Computed values

stannite CCdTS (space group No. 121), -1.2% [001] uniaxial strain by GGA-PBEsol → volume per atom 20.6 Å³/atom
CoPO (space group P213) by WC → volume per atom 10.3 Å³/atom
Sc5Te (space group No. 123) by r²SCAN → volume per atom 24.1 Å³/atom
U2CeRb3S6 (space group No. 12) by r2SCAN+rVV10 → volume per atom 28.9 Å³/atom
ZnLi2O2 (space group No. 194) by r2SCAN+rVV10 → volume per atom 9.5 Å³/atom
Ba2Ge5Si3O18 (space group No. 174) by r²SCAN → volume per atom 13.5 Å³/atom
LiBTe2 (space group No. 122) by r2SCAN+rVV10 → volume per atom 23.2 Å³/atom
NiHf4C2 (space group No. 63) by r²SCAN → volume per atom 15.1 Å³/atom
K3RbAs2O5 (space group No. 8) by r²SCAN → volume per atom 19.8 Å³/atom
Pd3Pt2Fe3 (space group No. 115), +3% isotropic strain within the (001) plane by GGA-PBEsol → volume per atom 14.0 Å³/atom
Ni3ZrP2 (space group No. 12) by r²SCAN → volume per atom 12.5 Å³/atom
UNi2Na2Se4 (space group No. 2) by r²SCAN → volume per atom 22.0 Å³/atom
B2Al4N3As3 (space group Cm) by PET-OMAD-S (machine-learned potential) → volume per atom 14.9 Å³/atom
HgCrTe4 (space group No. 10) by MACE-MPA-0 (machine-learned potential) → volume per atom 30.0 Å³/atom
RuKO3 (space group No. 221) by rev-vdW-DF2 → volume per atom 11.7 Å³/atom
Fe7Pt (space group Im-3m) by r²SCAN → volume per atom 12.4 Å³/atom
Np2CrBa3O9 (space group No. 8) by r2SCAN+U → volume per atom 15.3 Å³/atom
C11H15CrN2O10 (space group No. 15) by r2SCAN+rVV10 → volume per atom 9.0 Å³/atom
CsRbGe2F6 (space group Pm) by PET-MAD-S 1.6 (machine-learned potential) → volume per atom 21.0 Å³/atom
Cu2Y2O5 (space group No. 12) by r2SCAN+U → volume per atom 12.2 Å³/atom [experimental value: Cu2Y2O5 (Pna21): volume = 13.05 Å³/atom (diffraction)]
IrAcI (space group No. 129) by rev-vdW-DF2 → volume per atom 31.2 Å³/atom
ordered Sn0.5Ge0.5 (space group No. 166) by r²SCAN → volume per atom 28.9 Å³/atom
SnCaRb2O4 (space group No. 57) by r2SCAN+rVV10 → volume per atom 15.7 Å³/atom
Al2GaPSb2 (space group No. 156), +2.4% isotropic strain within the (0001) plane by PET-OMAD-S (machine-learned potential) → volume per atom 26.9 Å³/atom